First-principles data

- PtBe8Ge7As16(114) surface [I-4]: r2SCAN E_surf 0.90 J/m^2
- C4H14F5N2Sc [Ibam]: r2SCAN+rVV10 N 2p electron count per atom (filled states) 4.1, occupied N 2p band centre relative to the VBM -5.20 eV, H 1s electron count per atom (filled states) 0.6, occupied H 1s band centre relative to the VBM -4.07 eV, Sc 3d electron count per atom (filled states) 1.0, occupied Sc 3d band centre relative to the VBM -1.87 eV
- Pd2US4 [I4_1/a]: r2SCAN Pd 4d electron count per atom (filled states) 8.9, occupied Pd 4d band centre relative to the VBM -2.75 eV, U 6d electron count per atom (filled states) 2.2, U 5f electron count per atom (filled states) 2.9, occupied U 5f band centre relative to the VBM -0.62 eV, S 3p electron count per atom (filled states) 4.5
- K3NaP2O6F2(0001) surface [P-3m1], terminated by a half layer of K, with F beneath: r2SCAN E_surf 0.35 J/m^2
- BaSr3Pt [Cmc2_1]: r2SCAN+rVV10 shortest Sr–Pt bond length 2.96 Å, shortest Ba–Pt bond length 2.99 Å
- Hf3In4 [P4/mbm]: r2SCAN heat of formation -0.12 eV per atom
- Sc2RuIrGa4 [Amm2]: r2SCAN Sc-3d N(E_F) per eV per Sc atom 0.78, Ru-4d N(E_F) per eV per Ru atom 0.93, Ir-5d N(E_F) per eV per Ir atom 0.50, Ga-4s N(E_F) per eV per Ga atom 0.034, Ga-4p N(E_F) per eV per Ga atom 0.36
- C10H12Br2CuN4O2 [P-1], at 2 GPa: HSE06+D3(BJ) magnetic moment 0.03 μB/atom
- C16H16ClNO2S [P-1]: r2SCAN+rVV10 average Bader charge of C 0.02 e, average Bader charge of H 0.09 e, average Bader charge of O -1.38 e, average Bader charge of N -1.34 e, average Bader charge of S 2.63 e, average Bader charge of Cl -0.25 e
- tin dioxide [P4_2/mmc]: r2SCAN+rVV10 volume 28.2 A^3/atom; vs observed: SnO2 (P42/mnm): volume 11.92 Å³/atom (diffraction)
- MnCo2Sn [P4/mmm]: PBEsol+DMFT maximum PM-phase persistent d-shell moment 3.596 μB, maximum instantaneous local moment of a d shell 3.736 μB
- MnVSe3 [Pm], neutral vacant manganese site, 30-atom cell, from the pure elements: r2SCAN (remark: doubtful: it includes the strain energy of another functional's geometry) formation energy E_f 2.23 eV